When amorphous Al62Si38 oxynitride with 43% N is calculated with r²SCAN+rVV10 (remark: a learned potential made the glass), the density is 2.96 g/cm³.

We ran r²SCAN+rVV10 on amorphous Sb17As11Se61S11 (remark: a learned potential made the glass) and found that its density is 4.53 g/cm³.

When NbB3 [C2/c, no. 15] is calculated with r2SCAN, the density is 6.01 g/cm³, the energy above competing phases is 95 meV/atom, the cohesive energy is 6.74 eV/atom and the states at Fermi level is 0.22 per eV per atom.

When Hf2Mn [Fd-3m] is calculated with r2SCAN, the density is 11.96 g/cm³, the energy above competing phases is 35 meV/atom, the cohesive energy is 5.42 eV/atom and the states at Fermi level is 0.71 per eV per atom.

We ran PBEsol on hexagonal zinc telluride [P63mc, no. 186] and found that its density is 5.731 g/cm³, its mean distance to the nearest neighbour is 2.627 Å, its lattice constant a is 4.281 Å, its lattice constant c is 7.046 Å and its mean distance from the Zn site to its 4 nearest neighbours is 2.628 Å. Measurements on it find a = 4.27, c = 6.99 Å (diffraction). Measurements on ZnTe (zincblende, F-43m) find a density of 5.64 g/cm³.

When FeCrW2N4 [P21/m, no. 11] is calculated with r2SCAN, the density is 11.34 g/cm³, the energy above competing phases is 56 meV/atom, the cohesive energy is 5.91 eV/atom and the states at Fermi level is 0.16 per eV per atom.

When TaNbCH [P3m1, no. 156] is calculated with r2SCAN, the density is 10.81 g/cm³, the energy above competing phases is -7 meV/atom, the cohesive energy is 6.65 eV/atom and the states at Fermi level is 0.26 per eV per atom.

We ran r2SCAN on HfTaN3 [Ibca] and found that its density is 11.01 g/cm³ and its cohesive energy is 7.32 eV/atom.

We ran PBEsol on ZnTa3S6 [P63/mcm, no. 193] and found that its density is 7.37 g/cm³, its energy above competing phases is 23 meV/atom and its states at Fermi level is 0.29 per eV per atom.

When FeInF5 [Immm, no. 71] is calculated with r²SCAN+U, the density is 4.17 g/cm³.

We ran r²SCAN+U on SrPbTi2O6 [Amm2, no. 38] and found that its density is 6.53 g/cm³ and its energy above competing phases is 6 meV/atom.

When amorphous Zr36Y33Cu31 is calculated with r2SCAN (remark: a learned potential made the glass), the density is 6.022 g/cm³, the mean coordination is 12.063, the mean bond length is 3.165 Å and the formation energy is 0.002 eV/atom.

We ran r²SCAN+rVV10 on AgMg2ScS4 [I4/mmm] and found that its density is 3.72 g/cm³, its energy above competing phases is 56 meV/atom and its cohesive energy is 4.43 eV/atom.

We ran r²SCAN+U on Li2CrO3 [Cmc21, no. 36] and found that its density is 2.98 g/cm³ and its energy above competing phases is 78 meV/atom.

We ran r²SCAN+U on Na3CaFe2(PO4)3 [P-1, no. 2] and found that its density is 3.46 g/cm³ and its energy above competing phases is 15 meV/atom.

We ran r2SCAN on Ni2SbTe [P-6m2, no. 187] and found that its density is 8.60 g/cm³, its energy above competing phases is 42 meV/atom, its cohesive energy is 3.73 eV/atom and its states at Fermi level is 0.59 per eV per atom.

When Ti4PN3 [P63/mmc, no. 194] is calculated with r2SCAN, the density is 5.11 g/cm³, the energy above competing phases is 54 meV/atom, the cohesive energy is 6.29 eV/atom and the states at Fermi level is 0.28 per eV per atom.

When Ga29As21Ge11Se39 glass is calculated with r²SCAN+rVV10 (remark: a learned potential made the glass), the density is 4.87 g/cm³.

We ran r²SCAN+rVV10 on La3AlC [Pm-3m, no. 221] and found that its density is 5.38 g/cm³, its energy above competing phases is 41 meV/atom, its cohesive energy is 5.11 eV/atom and its states at Fermi level is 0.62 per eV per atom.

We ran r²SCAN+rVV10 on 51.5Al2O3-28.8TiO2-19.7BaO glass (mol%) (remark: a learned potential made the glass) and found that its density is 3.67 g/cm³.

We ran r²SCAN+D3(BJ) on C22H32O4 [P-1, no. 2] and found that its density is 1.295 g/cm³, its mean distance to the nearest neighbour is 1.151 Å, its lattice constant a is 6.085 Å, its lattice constant b is 6.185 Å, its lattice constant c is 13.48 Å and its mean distance from the O site to its 2 nearest neighbours is 1.390 Å.

We ran r2SCAN on YAgSiS4 [P21/m, no. 11] and found that its density is 3.70 g/cm³.

We ran r2SCAN on FeRh2Cd [Fm-3m, no. 225] and found that its density is 10.51 g/cm³, its energy above competing phases is 91 meV/atom, its cohesive energy is 4.30 eV/atom and its states at Fermi level is 0.34 per eV per atom.

We ran r2SCAN on ZrTi5N4 [C2/m] and found that its density is 5.39 g/cm³, its energy above competing phases is 85 meV/atom, its cohesive energy is 6.41 eV/atom and its states at Fermi level is 0.50 per eV per atom.

When MoSi3 [P21/m] is calculated with r2SCAN, the density is 4.98 g/cm³, the energy above competing phases is 115 meV/atom, the cohesive energy is 5.15 eV/atom and the states at Fermi level is 0.20 per eV per atom.

We ran r2SCAN on ZrTaBC [Cmcm] and found that its density is 9.99 g/cm³, its energy above competing phases is 61 meV/atom, its cohesive energy is 7.75 eV/atom and its states at Fermi level is 0.18 per eV per atom.

When NaLi3Hf2S6 [C2/m] (no spin) is calculated with r2SCAN, the density is 4.05 g/cm³ and the cohesive energy is 4.64 eV/atom.

When Au2GaSi2 [P-3m1] is calculated with r2SCAN, the density is 8.79 g/cm³, the energy above competing phases is 36 meV/atom, the cohesive energy is 3.86 eV/atom and the states at Fermi level is 0.21 per eV per atom.

When Ni3Al7 [Im-3m, no. 229] is calculated with PBEsol, the density is 4.22 g/cm³, the energy above competing phases is 18 meV/atom and the states at Fermi level is 0.28 per eV per atom.

When SrAg7FeV7F48 [C2/m, no. 12] is calculated with r2SCAN, the density is 3.78 g/cm³, the energy above competing phases is 29 meV/atom and the cohesive energy is 4.18 eV/atom.

We ran r2SCAN on K3Na3MgMn12Ga4As12Te4 [P-3m1, no. 164] and found that its density is 4.42 g/cm³, its cohesive energy is 3.15 eV/atom and its states at Fermi level is 0.052 per eV per atom.

When silver indium telluride (AgInTe2) [Pmc21, no. 26] is calculated with r2SCAN, the density is 5.829 g/cm³ and the mean distance to the nearest neighbour is 2.784 Å. When AgInTe2 (chalcopyrite, I-42d) is measured, the density is 6.12 g/cm³ (X-ray).